DFT results

When Pb₃O₄ (lead(II,IV) oxide) (#55) is calculated with DFT (PBEsol), the wavenumber of the lowest-lying optical phonon at the Brillouin zone centre (negative if imaginary) is 30.05 cm-1, the one-third of the trace of the high-frequency dielectric tensor is 6.874 and the isotropically averaged refractive index n(λ → ∞) is 2.622. In experiments on Pb3O4 (phase not stated), the refractive index is 2.42 (powder, at 589 nm, pigment).

When the Zr 3d5/2 core level of c-Zr3N4 (I-43d) is calculated with HSE06 hybrid DFT, the binding energy relative to the valence band maximum is 178.54 eV.

When NiIr₂ (#71) is calculated with PBEsol+DMFT at 600 K with a fixed double counting, paramagnetic, the charge gap of the paramagnetic DMFT solution is 0.0 eV, the correlation-induced mass enhancement calculated with DMFT is 1.20, the γ per formula unit (DMFT) is 8.1 mJ/(mol K²), the largest equal-time local moment along one axis in DMFT is 1.04 Bohr magnetons and the largest persistent on-site moment along one axis in the paramagnetic DMFT solution is 0.10 Bohr magnetons.

We ran HSE06 hybrid DFT on Ba₂IrO₄ (#14) and found that its calculated E_g^dir is 2.33 eV. Experimentally, Ba2IrO4 (I4/mmm) has a band gap of 0.11 eV (film, 295 K, optical absorption edge).

We ran r2SCAN meta-GGA on HfSnO₄ (#88) and found that its crystal density is 8.832 g/cm³, its mean nearest-neighbour distance is 2.003 Å, its cell length a is 5.071 Å, its unit-cell edge length c is 10.56 Å, its mean nearest-neighbour (NN) distance of hafnium for a coordination number of 4 is 2.123 Å and its mean nearest-neighbour (NN) distance of tin for a coordination number of 4 is 1.980 Å.

When ZnInGeAs₃ (#8) is calculated with r2SCAN+SOC (remark: The undoped crystal's own electrons and holes change the coefficient by 10 μV/K or more up to 10¹⁹ per cm³ at 300 K, up to 10¹⁹ at 600 K and up to 10²⁰ at 900 K, and the second set's often at heavier doping and lower temperature too. Those values, of which some even have their sign reversed, hang on the gap, and on giving electrons and holes the same relaxation time. r2SCAN usually makes a gap too narrow. HSE06 gives these bands a gap of 0.25 eV), the thermopower S (undoped, best-conducting direction, 300 K) is -9 μV K⁻¹, the thermopower S (undoped, best-conducting direction, 600 K) is -37 μV K⁻¹, the thermopower S (undoped, best-conducting direction, 900 K) is -62 μV K⁻¹, the undoped Seebeck coefficient along the second-best conducting direction at room temperature is -87 μV K⁻¹, the undoped Seebeck coefficient along the second-best conducting direction at 600 K is -66 μV K⁻¹ and the undoped Seebeck coefficient along the second-best conducting direction at 900 K is -42 μV K⁻¹.

When Br on Te's site in Cs2Te2 (Pbam) is calculated with HSE06 hybrid DFT, the (+1/0) thermodynamic transition level above the valence band edge is 0.67 eV, the (+1/0) thermodynamic transition level below the conduction band edge is 1.16 eV, the (0/-1) thermodynamic transition level above the valence band edge is 0.81 eV and the (0/-1) thermodynamic transition level below the conduction band edge is 1.02 eV.

We ran HSE06+SOC on electrons as charge carriers in HgAl₂Se₄ (#227) and found that its thermoelectric power at 600 K and a carrier density of 1e+18 cm⁻³ is -269 μV K⁻¹ and its thermoelectric power at 600 K and a carrier density of 1e+19 cm⁻³ is -108 μV K⁻¹.

We ran PBEsol with the coupling to phonons on HoS (Fm-3m) and found that its Sommerfeld coefficient is 3.18 mJ/(mol K²).

We ran r2SCAN+rVV10 on Ba6Ag2Zn (Fmmm) and found that its Ba 5d partial density of states at the Fermi level per eV per Ba atom is 1.06, its Ag 4d partial density of states at the Fermi level per eV per Ag atom is 0.043 and its Zn 3d partial density of states at the Fermi level per eV per Zn atom is 0.008.

We ran r2SCAN+rVV10 on La4AsS3 (Pm-3m) and found that its 5d-projected electron count per La site in the occupied bands is 2.0, its 4f-projected electron count per La site in the occupied bands is 0.2, its occupied La 4f band center relative to the Fermi level is -2.42 eV, its 4s-projected electron count per As site in the occupied bands is 1.4, its occupied As 4s band center relative to the Fermi level is -10.67 eV and its 4p-projected electron count per As site in the occupied bands is 3.7.

We ran r2SCAN+rVV10 on CrS2 (R3m) and found that its E_above_hull is 177 meV per atom, its energy of cohesion is 4.01 eV per atom and its crystal density is 3.80 g/cm³.

We ran r2SCAN meta-GGA on Bi₂₃TcTe₂₄Se₂₄(100) surface (#8) and found that its E_surf is 0.23 J/m^2.

We ran r2SCAN+rVV10 on ZnAl₂S₄(100) (Fd3̄m) on B(011̄2) (R3̄m), lattice match 2 and found that its W_sep is 2.74 J/m^2, its shortest distance across the interface is 1.95 Å and its interface dipole Δ is 0.857 eV.

We ran r2SCAN meta-GGA on Mn₂Ni₄Zn₃ (#164) and found that its ω_p is 5.71 eV, its Fermi-surface rms average of v_F is 6.37 ×10⁵ m/s, its figure of merit ρ_0λ is 11.0 ×10⁻¹⁶ Ω m², its lowest free-carrier plasma energy is 5.25 eV, its maximum plasma energy ħω_p is 5.93 eV and its ρλ along the most favorable axis is 10.5 ×10⁻¹⁶ Ω m².

When Np₂Pd₂In (#127) is calculated with r2SCAN meta-GGA, the first-neighbor distance r(Pd–Pd) is 2.79 Å, the Np–Pd nearest-neighbor distance is 2.89 Å and the Pd–In nearest-neighbor distance is 3.05 Å.

We ran r2SCAN+rVV10 on Bi₂O₂S (bismuth oxysulfide) (#139) and found that its formation energy is -1.11 eV per atom.

We ran HSE06 hybrid DFT on a C-for-O substitution (C_O) in cubic cerium dioxide (remark: further charges may be stable) and found that its no-phonon line energy for hole trapping by the defect in charge state -1 is 2.56 eV, its d_FC (hole capture, initial charge state -1) is 0.70 eV, its mean phonon energy E_ph for capture of a hole by the -1 charge state is 46 meV, its lower limit on the Huang–Rhys factor for hole capture by a center of charge -1 is 15.1, its crossing-point barrier for nonradiative multiphonon hole capture by the center in charge state -1 is 1.23 eV and its emission peak energy for radiative hole capture in charge state -1 is 1.86 eV.

We ran r2SCAN+rVV10 on Mn2VS6 (C2/m) (remark: without LO-TO splitting) and found that its highest phonon wavenumber at q = 0 (without LO–TO splitting) is 391 cm-1.

When TiCuZn (#189) is calculated with r2SCAN meta-GGA, the DOS at E_F is 0.48 per eV per atom.

We ran r2SCAN+rVV10 on Ca₄Te₃ (#166) and found that its average partial charge on calcium by Bader partitioning is 1.14 e and its average partial charge on tellurium by Bader partitioning is -1.52 e.

When CaRh₄B (#191) is calculated with r2SCAN meta-GGA, the Ca 3d partial density of states at the Fermi level per eV per Ca atom is 0.17, the Rh 4d partial density of states at the Fermi level per eV per Rh atom is 1.16 and the B 2p partial density of states at the Fermi level per eV per B atom is 0.19.

We ran r2SCAN meta-GGA on CsClO4 (Pnma) and found that its ion-clamped dielectric constant is 2.18, its ε_ion is 3.12, its index of refraction (n) is 1.48, its optical birefringence is 0.005, its optical reflectivity at photon energies below E_g is 0.037 and its electronic polarizability α_e is 7.84 Å³ per formula unit. In experiments on CsClO4 (Pnma), the refractive index is 1.48 (at 589 nm).

When NiPt6Zn5 (Immm) is calculated with r2SCAN meta-GGA, the product of resistivity and electron mean free path along the least favourable axis is 31.1 ×10⁻¹⁶ Ω m².